Reported measurements

formula	unit-cell volume (measured) [Å³]
UI2O8 (P21/c, Z = 2, diffraction)	356
Be3N2 (P63/mmc, Z = 2, diffraction)	68
TiCo2Si (Fm-3m, 16 atoms per cell, powder X-ray diffraction)	188
TbIr4B4 (NdCo4B4 type, P42/n, 18 atoms per cell, X-ray diffraction)	227
PrOs4Sb12 (filled skutterudite, Im-3, Z = 2)	805
Ba6Nd2Ti4O17 (P63/mmc, 58 atoms per cell, diffraction)	931
Zn4B6SO12 (I-43m, Z = 2, 200 K, diffraction)	445
LuBO3 (calcite, R-3c, hexagonal axes, 30 atoms per cell)	339